Simulation summary

Task: estimate the r²SCAN+rVV10 result for Sr6Sb2AsS (space group P21/c).
Answer: magnetisation 0.032 T and spin polarisation at Fermi level 96 %

Task: estimate the r2SCAN result for Y₈CuAl₂ (space group C2/m).
Answer: elastic constant (C44) 40.0 GPa, elastic constant (C55) 11.9 GPa, elastic constant (C66) 37.6 GPa, elastic constant (C15) 1.2 GPa, elastic constant (C25) 1.7 GPa and elastic constant (C35) -6.9 GPa

Task: estimate the r2SCAN result for Sr₄InBi (space group Pmmn).
Answer: mean Bader charge (Sr) 1.20 e, mean Bader charge (In) -2.68 e and mean Bader charge (Bi) -2.13 e

Task: estimate the HSE06 result for ZnInAsSe (space group R3m) (-0.5% biaxial strain parallel to (0001)).
Answer: calculated smallest direct gap 0.973 eV, energy relative to the unstrained cell 0.593 meV/atom and mean in-plane stress, positive in tension -0.611 GPa

Q: What does r2SCAN give for Tl₂PaSbO₆ (space group Fm3̄m)?
A: The energy above hull is 32 meV/atom, the cohesive energy is 5.15 eV/atom, the density is 9.61 g/cm³ and the formation energy with spin-orbit coupling is -2.111 eV/atom.

Task: estimate the r²SCAN+rVV10 result for Zr₂CN (space group R3̄m).
Answer: volume 12.5 Å³/atom

Task: estimate the r²SCAN+rVV10 result for a (0001)-oriented NpO₂F₂ surface (space group R3̄m) (O termination above NpF₂).
Answer: cleavage energy 13.1 meV/Å² and tensile surface stress averaged over directions 0.1 N/m

Q: What does r²SCAN+U give for sigma-Ni₂P₂O₇ (temperature: 300 K)?
A: The lattice thermal conductivity is 3.5 W/(m K), the isotopically pure lattice thermal conductivity is 3.6 W/(m K), the lattice thermal conductivity in 100 nm grains is 2.7 W/(m K), the lattice thermal diffusivity is 1.4 mm²/s, the isochoric heat capacity is 2.61 MJ/(m³ K) and the heat capacity weighted anharmonic linewidth percent of frequency is 3.1.

Q: What does HSE06 give for cubic CuBr(100) grown on tetragonal ZnGeAs₂(100), coincidence cell 2 (remark: not checked against measurements)?
A: The valence offset (film less substrate) is 0.16 eV and the conduction offset (film less substrate) is 1.29 eV.

Q: What does r2SCAN give for MnRuIr₄ (space group Pmmm)?
A: The mean Bader charge (Mn) is 0.89 e, the mean Bader charge (Ru) is 0.29 e and the mean Bader charge (Ir) is -0.30 e.

Task: estimate the r²SCAN+U shifted to the HSE06 gap result for MnSn2SbO8 (space group Cmmm).
Answer: calculated onset above band gap 1.44 eV, onset of direct absorption at 10 per μm 4.27 eV, direct absorption at 589 nm 0.00 per μm and efficiency of an ideal solar cell 0.5 μm thick by direct absorption 2.0 %

Task: estimate the r2SCAN result for neutral antisite Co on the Al sublattice (Co_Al) in Mn₃Co₄Al (space group I4/mmm) (simulation box of 32 atoms).
Answer: density of states within about 0.4 eV of the Fermi level 0.692 states/eV per atom, spin polarisation near the Fermi level 49.33 %, net spin moment of the cell 54.05 μB and largest spin moment on one atom 3.108 μB

Task: estimate the r2SCAN result for ScCu₂As₂ (space group P3̄m1).
Answer: field gradient Vzz (Sc) 0.24 ×10²¹ V/m², field gradient's asymmetry (Sc) 0.00, quadrupole coupling size (Sc) 1.29 MHz, highest NQR line (Sc) 0.277 MHz, field gradient Vzz (Cu) 0.67 ×10²¹ V/m² and field gradient's asymmetry (Cu) 0.00

Task: estimate the r2SCAN result for Ag3Ni2O4 (space group P63/mmc).
Answer: net moment 0.22 μB/atom

Task: estimate the r²SCAN+U result for SrCu₂(BO₃)₂ (space group I4̄2m).
Answer: electrons per atom (filled shells, Cu 3d) 9.2, band centre from the valence band top (filled shells, Cu 3d) -3.59 eV, electrons per atom (filled shells, B 2p) 1.0, band centre from the valence band top (filled shells, B 2p) -4.99 eV, electrons per atom (filled shells, O 2p) 5.1 and band centre from the valence band top (filled shells, O 2p) -3.55 eV

Q: What does r²SCAN + SOC give for n-type carriers in SrCa₃Hf₄O₁₂ (space group Pm)?
A: The Seebeck coefficient at 600 K (doping 1e+18 per cm³) is -616 μV/K, the Seebeck coefficient at 600 K (doping 1e+19 per cm³) is -419 μV/K, the Seebeck coefficient at 600 K (doping 1e+20 per cm³) is -236 μV/K and the Seebeck coefficient at 600 K (doping 1e+21 per cm³) is -106 μV/K.

Q: What does MS2 give for Cs₃ClBr₂ (space group P3̄m1)?
A: The calculated band gap is 5.03 eV.

Task: estimate the r²SCAN+U result for NaNpO₂(CO₃) (space group Pmn2₁).
Answer: energy of formation -2.48 eV/atom
Experimentally, it has a formation enthalpy of -1886 kJ/mol (298.15 K, solution calorimetry in 1.00 M HCl).

Task: estimate the HSE06 result for Tl₂CeOs₃O₁₂ (space group R3̄m).
Answer: calculated band gap 0.00 eV

Q: What does r²SCAN+U give for the (10-10) surface of MnInO3 (space group P63cm) (ending in O over MnInO, O and MnInO3, from the bulk band edges)?
A: The surface ionization energy is 5.53 eV.

Task: estimate the r2SCAN result for NaNS₂O₄F₂ (space group P2₁/c).
Answer: field gradient Vzz (Na) 0.49 ×10²¹ V/m², field gradient's asymmetry (Na) 0.95, quadrupole coupling size (Na) 1.22 MHz, highest NQR line (Na) 0.698 MHz, field gradient Vzz (N) 9.18 ×10²¹ V/m² and field gradient's asymmetry (N) 0.62

Q: What does PET-OMat-S (machine-learned potential) give for Co₄NiCu₃ (space group R3̄m) (+0.5% biaxial strain parallel to (101̄0))?
A: The energy relative to the unstrained cell is 0.514 meV/atom and the mean in-plane stress, positive in tension is 1.463 GPa.

Q: What does r2SCAN give for Zr₅Bi (space group P6̄2m)?
A: The calculated band gap with spin-orbit coupling is 0.00 eV.

Task: estimate the r2SCAN result for Zr₃Pd₂Al₄ (space group C2/m).
Answer: field gradient Vzz (Pd) 4.39 ×10²¹ V/m², field gradient's asymmetry (Pd) 0.32, quadrupole coupling size (Pd) 70.0 MHz and highest NQR line (Pd) 20.6 MHz